{"compound": "IrPt3B2", "space_group": "C2/m", "method": "r2SCAN", "bulk modulus [GPa]": 257}
{"compound": "AuCu2Ag", "space_group": "Pmmm", "method": "PBEsol", "bulk modulus [GPa]": 154}
{"compound": "CaFeO3", "space_group": "Pnma", "method": "r2SCAN", "bulk modulus [GPa]": 179}
{"compound": "YHfB4", "space_group": "P6/mmm", "method": "HSE12", "bulk modulus [GPa]": 215}
{"compound": "CsKGa2Pb2", "space_group": "P4mm", "method": "SevenNet-0 (machine-learned potential)", "bulk modulus [GPa]": 17}
{"compound": "Zr2Al3", "space_group": "P4/m", "method": "r2SCAN", "bulk modulus [GPa]": 107}
{"compound": "Hf6PtC4", "space_group": "Cmcm", "method": "r2SCAN", "bulk modulus [GPa]": 207}
{"compound": "Li2Ba2Mn6P4OSe2", "space_group": "I4/mmm", "method": "r2SCAN", "bulk modulus [GPa]": 59}
{"compound": "NbS2Br2", "space_group": "C2/m", "method": "r2SCAN+rVV10", "bulk modulus [GPa]": 27}
{"compound": "Mo3FeB3", "space_group": "Cmcm", "method": "r2SCAN", "bulk modulus [GPa]": 300}
{"compound": "Ca2Ir4Ga3Al", "space_group": "P-4m2", "method": "r2SCAN", "bulk modulus [GPa]": 132}
{"compound": "CaPd7", "space_group": "Fm-3m", "method": "r2SCAN", "bulk modulus [GPa]": 146}
{"compound": "ScTi3Mn8", "space_group": "Cm", "method": "r2SCAN", "bulk modulus [GPa]": 74}
{"compound": "InMnGaF6", "space_group": "P312", "method": "LDA", "bulk modulus [GPa]": 45}
{"compound": "Ba8In2Ga", "space_group": "C2/m", "method": "PBEsol", "bulk modulus [GPa]": 16}
{"compound": "Sc2AsTe", "space_group": "R3m", "method": "r2SCAN", "bulk modulus [GPa]": 78}
{"compound": "LaAuSi2", "space_group": "Cmcm", "method": "r2SCAN", "bulk modulus [GPa]": 102}
{"compound": "Y3Zn4Si4", "space_group": "Immm", "method": "r2SCAN", "bulk modulus [GPa]": 95}
{"compound": "Co4Zn3", "space_group": "I4/mmm", "method": "r2SCAN", "bulk modulus [GPa]": 150}
{"compound": "KMoP2O7", "space_group": "P2_1/c", "method": "r2SCAN+U", "bulk modulus [GPa]": 52}
{"compound": "ZnGa3HfN5", "space_group": "R3m", "method": "r2SCAN+rVV10", "bulk modulus [GPa]": 201}
{"compound": "ZrSiS", "space_group": "P4/nmm", "method": "rev-vdW-DF2", "bulk modulus [GPa]": 134, "expt.": "bulk modulus = 141 GPa (tetragonal PbFCl-type, high-pressure synchrotron XRD)"}
{"compound": "Rb2Y2NpSe6", "space_group": "C2/m", "method": "r2SCAN+rVV10", "bulk modulus [GPa]": 32}
{"compound": "Nb4O5", "space_group": "P4_2/nmc", "method": "r2SCAN", "bulk modulus [GPa]": 247}
{"compound": "LiTlCd2Te4", "space_group": "Pmn2_1", "method": "r2SCAN+rVV10", "bulk modulus [GPa]": 32}
{"compound": "Ca3MgO", "space_group": "Pm-3m", "method": "PBEsol", "bulk modulus [GPa]": 44}
{"compound": "VPd5Ag2", "space_group": "I4/mmm", "method": "r2SCAN", "bulk modulus [GPa]": 157}
{"compound": "CrMnAs2", "space_group": "Pnnm", "method": "r2SCAN", "bulk modulus [GPa]": 78}
{"compound": "NbRu4Sn3", "space_group": "I4/mmm", "method": "r2SCAN", "bulk modulus [GPa]": 210}
{"compound": "MgAg6Al", "space_group": "P4/mmm", "method": "r2SCAN", "bulk modulus [GPa]": 99}
{"compound": "VNi9Al2", "space_group": "P4/mmm", "method": "r2SCAN", "bulk modulus [GPa]": 216}
{"compound": "K3InC12O12F18", "space_group": "P-3", "method": "r2SCAN", "bulk modulus [GPa]": 10}